| formula | space group | case | theory | remark | result | measured |
|---|---|---|---|---|---|---|
| beta-Ag₂MoO₄ | - | - | PBE0 | without LO-TO splitting | top optical phonon 918 cm-1 | highest zone-centre phonon 872 cm⁻¹ (powder, 295 K, micro-Raman) |
| Ca₃Cu₃Si | C2/m, no. 12 | - | DFT (r2SCAN) | - | electrons per atom (filled shells, Cu 3d) 9.8; band centre from the Fermi level (filled shells, Cu 3d) -3.19 eV; electrons per atom (filled shells, Si 3p) 3.9; band centre from the Fermi level (filled shells, Si 3p) -2.77 eV | - |
| sulvanite Cu3NbS4 | P-43m | self-trapped hole | DFT (r2SCAN) | no self-trapped carrier was found | trapping energy 0.00 eV | - |
| SnBi₄Se₇ | P3̄m1, no. 164 | - | DFT (LDA) | doubtful: it includes the strain energy of another functional's geometry | energy of formation -0.36 eV/atom | - |